Simulation summary

Crystal & Space group & Theory & Remark & Result & measured \\
\hline
CuMnOSe & P4/nmm & r²SCAN & - & elastic constant (C11) 203 GPa; elastic constant (C12) 83.1 GPa; elastic constant (C13) 13.6 GPa; elastic constant (C33) 29.9 GPa; elastic constant (C44) 1.8 GPa; elastic constant (C66) 49.1 GPa & - \\
beta-PbF2 & - & r²SCAN & - & elastic constant (C11) 113 GPa; elastic constant (C12) 59.2 GPa; elastic constant (C44) 23.2 GPa & C11 = 88.8 GPa (cubic, single crystal, 300 K), C12 = 47.2 GPa (fluorite, single crystal), C44 = 24.54 GPa (fluorite, single crystal) \\
La3Co2Ge4 & C2/m & r²SCAN & - & elastic constant (C11) 123 GPa; elastic constant (C12) 63.1 GPa; elastic constant (C13) 41.3 GPa; elastic constant (C22) 145 GPa; elastic constant (C23) 18.5 GPa; elastic constant (C33) 154 GPa & - \\
HfZrNiSi2 & C2/m & r²SCAN & - & elastic constant (C11) 246 GPa; elastic constant (C12) 138 GPa; elastic constant (C13) 134 GPa; elastic constant (C22) 259 GPa; elastic constant (C23) 109 GPa; elastic constant (C33) 259 GPa & - \\
Y5Sc4Pt4 & I4/m & r²SCAN & - & elastic constant (C11) 106 GPa; elastic constant (C12) 65.2 GPa; elastic constant (C13) 75.8 GPa; elastic constant (C33) 115 GPa; elastic constant (C44) 23.5 GPa; elastic constant (C66) 23.7 GPa & - \\
TiNbGaC & P63mc & r²SCAN & - & elastic constant (C11) 328 GPa; elastic constant (C12) 100 GPa; elastic constant (C13) 104 GPa; elastic constant (C33) 288 GPa; elastic constant (C44) 129 GPa & - \\
Mn2GaAl & P4/mmm & r²SCAN & - & elastic constant (C11) 189 GPa; elastic constant (C12) 59.8 GPa; elastic constant (C13) 71.3 GPa; elastic constant (C33) 135 GPa; elastic constant (C44) 104 GPa; elastic constant (C66) 88.3 GPa & - \\
Cu2VO3(PO4) & Cm & r²SCAN and HSE06 & - & elastic constant (C46) 21.6 GPa & - \\
Sr2PdIrO6 & C2/m & r²SCAN & - & elastic constant (C11) 159 GPa; elastic constant (C12) 68.7 GPa; elastic constant (C13) 71.5 GPa; elastic constant (C22) 235 GPa; elastic constant (C23) 129 GPa; elastic constant (C33) 254 GPa & - \\
Co3O4 & Fd-3m & r²SCAN+U & - & elastic constant (C11) 302 GPa; elastic constant (C12) 179 GPa; elastic constant (C44) 113 GPa & - \\
La3Pt4Sn4 & Immm & r²SCAN & - & elastic constant (C44) 40.9 GPa; elastic constant (C55) 30.7 GPa; elastic constant (C66) 53.5 GPa & - \\
BaMn4O8 & I4/m & r²SCAN+U & - & elastic constant (C11) 230 GPa; elastic constant (C12) 148 GPa; elastic constant (C13) 104 GPa; elastic constant (C33) 339 GPa; elastic constant (C44) 67.8 GPa; elastic constant (C66) 63.9 GPa & - \\
HfNb2B6 & P6/mmm & r²SCAN & - & elastic constant (C11) 610 GPa; elastic constant (C12) 104 GPa; elastic constant (C13) 172 GPa; elastic constant (C33) 436 GPa; elastic constant (C44) 243 GPa & - \\
Na5OsO6 & C2/m & r²SCAN & - & elastic constant (C44) 35.8 GPa; elastic constant (C55) 47.0 GPa; elastic constant (C66) 51.6 GPa; elastic constant (C15) 11.7 GPa; elastic constant (C25) 0.5 GPa; elastic constant (C35) 2.6 GPa & - \\
Sr3Al3Ge2SbO14 & P321 & r²SCAN & - & elastic constant (C11) 161 GPa; elastic constant (C12) 74.3 GPa; elastic constant (C13) 78.2 GPa; elastic constant (C33) 211 GPa; elastic constant (C44) 60.3 GPa; elastic constant (C14) -8.8 GPa & - \\
zircon-type TmPO4 & - & r²SCAN & - & elastic constant (C11) 309 GPa; elastic constant (C12) 34.2 GPa; elastic constant (C13) 107 GPa; elastic constant (C33) 403 GPa; elastic constant (C44) 87.6 GPa; elastic constant (C66) 23.3 GPa & C44 = 67 GPa (zircon, earlier measurement), C66 = 16 GPa (zircon, earlier measurement) \\
Sr2Ni4GeP3 & P4mm & r²SCAN & - & elastic constant (C11) 187 GPa; elastic constant (C12) 29.9 GPa; elastic constant (C13) 53.6 GPa; elastic constant (C33) 54.9 GPa; elastic constant (C44) 51.3 GPa; elastic constant (C66) 33.5 GPa & - \\
LaMnSi2 & Cmcm & r²SCAN & - & elastic constant (C11) 162 GPa; elastic constant (C12) 48.4 GPa; elastic constant (C13) 43.5 GPa; elastic constant (C22) 155 GPa; elastic constant (C23) 53.1 GPa; elastic constant (C33) 156 GPa & - \\
Ta6RhAu & Pm-3 & r²SCAN & - & elastic constant (C11) 443 GPa; elastic constant (C12) 119 GPa; elastic constant (C44) 77.0 GPa & - \\
MgZrS3 & P21/m & r²SCAN & - & elastic constant (C46) -1.4 GPa & - \\
HfNbCoSi2 & C2/m & r²SCAN & - & elastic constant (C11) 347 GPa; elastic constant (C12) 147 GPa; elastic constant (C13) 96.6 GPa; elastic constant (C22) 284 GPa; elastic constant (C23) 117 GPa; elastic constant (C33) 351 GPa & - \\
Rb2BaPt2(CN)8 & P4/mmm & r²SCAN & - & elastic constant (C11) 51.1 GPa; elastic constant (C12) 35.6 GPa; elastic constant (C13) 10.9 GPa; elastic constant (C33) 23.1 GPa; elastic constant (C44) 4.2 GPa; elastic constant (C66) 18.6 GPa & - \\
CdZn4Se5 & R3m & r²SCAN & - & elastic constant (C11) 100 GPa; elastic constant (C12) 42.7 GPa; elastic constant (C13) 38.0 GPa; elastic constant (C33) 115 GPa; elastic constant (C44) 21.6 GPa; elastic constant (C14) -9.0 GPa & - \\
Ca6Mg5Al2Si11O36 & P1 & r²SCAN & - & elastic constant (C44) 73.6 GPa; elastic constant (C55) 72.9 GPa; elastic constant (C66) 65.1 GPa; elastic constant (C14) -7.0 GPa; elastic constant (C15) -16.8 GPa; elastic constant (C16) 5.3 GPa & - \\
ScTiCu & P4/nmm & r²SCAN & - & elastic constant (C11) 150 GPa; elastic constant (C12) 54.4 GPa; elastic constant (C13) 79.3 GPa; elastic constant (C33) 152 GPa; elastic constant (C44) 47.8 GPa; elastic constant (C66) 36.3 GPa & - \\
LaScMoO6 & P312 & r²SCAN & - & elastic constant (C11) 251 GPa; elastic constant (C12) 132 GPa; elastic constant (C13) 92.3 GPa; elastic constant (C33) 155 GPa; elastic constant (C44) 49.6 GPa; elastic constant (C15) -19.3 GPa & - \\
Y2MgHfO6 & R3 & r²SCAN & - & elastic constant (C11) 283 GPa; elastic constant (C12) 132 GPa; elastic constant (C13) 74.7 GPa; elastic constant (C33) 172 GPa; elastic constant (C44) 72.0 GPa; elastic constant (C14) 10.5 GPa & - \\
double perovskite NaLa2TaO6 & - & r²SCAN & - & elastic constant (C44) 70.5 GPa; elastic constant (C55) 57.8 GPa; elastic constant (C66) 56.2 GPa; elastic constant (C15) -3.0 GPa; elastic constant (C25) -12.7 GPa; elastic constant (C35) 8.1 GPa & - \\
Y4FeZn & C2/c & r²SCAN & - & elastic constant (C46) 0.8 GPa & - \\
ZnF2 & Pbcn & r²SCAN & - & elastic constant (C11) 135 GPa; elastic constant (C12) 94.0 GPa; elastic constant (C13) 94.8 GPa; elastic constant (C22) 150 GPa; elastic constant (C23) 82.0 GPa; elastic constant (C33) 166 GPa & - \\
Fe2Ni3Rh3 & Pmmm & r²SCAN & - & elastic constant (C11) 305 GPa; elastic constant (C12) 157 GPa; elastic constant (C13) 197 GPa; elastic constant (C22) 311 GPa; elastic constant (C23) 183 GPa; elastic constant (C33) 287 GPa & - \\
CaAg2(CO3)2 & R-3 & r²SCAN & elastically unstable & elastic constant (C11) 124 GPa; elastic constant (C12) 83.4 GPa; elastic constant (C13) 59.4 GPa; elastic constant (C33) 72.9 GPa; elastic constant (C44) -12.6 GPa; elastic constant (C14) 2.6 GPa & - \\